Experimental results

According to lab measurements, Si38Te16 (rhombohedral type-I clathrate, R3c, Z = 3, hexagonal axes, synthesised at 5 GPa, 1200 C) has a volume of the unit cell of 3431 Å³. According to lab measurements, CoTeMoO6 (P21212, Z = 2, 298 K, diffraction) has a volume of the unit cell of 234.8 Å³. In the laboratory, Y2MoO6 (C2/c, 72 atoms per cell, diffraction) shows a volume of the unit cell of 914.2 Å³. According to lab measurements, C9H7BrN2O4 (P21, Z = 2, 296 K, diffraction) has a volume of the unit cell of 523.8 Å³. According to lab measurements, Pr (α, hexagonal, P63/mmc, 4 atoms per cell) has a volume of the unit cell of 138.2 Å³. In the laboratory, KYbSiS4 (P21, Z = 2, 298 K, diffraction) shows a volume of the unit cell of 337.4 Å³. According to lab measurements, TiPdSi (Pnma, 12 atoms per cell, quoted from experiment) has a volume of the unit cell of 176.7 Å³. According to lab measurements, Ca3Al2N4 (P212121, 72 atoms per cell, 293 K, diffraction) has a volume of the unit cell of 987.5 Å³. In the laboratory, MnPt3 (Pm-3m, Z = 1) shows a volume of the unit cell of 58.86 Å³. According to lab measurements, TiZn2 (hexagonal, P63/mmc, 12 atoms per cell) has a volume of the unit cell of 183.4 Å³. According to lab measurements, Ge3H14C6N2O6 (P21212, Z = 2, 295 K, diffraction) has a volume of the unit cell of 598 Å³. In the laboratory, PbWO4 (I41/a, 24 atoms per cell, 1 K, diffraction) shows a volume of the unit cell of 356.9 Å³.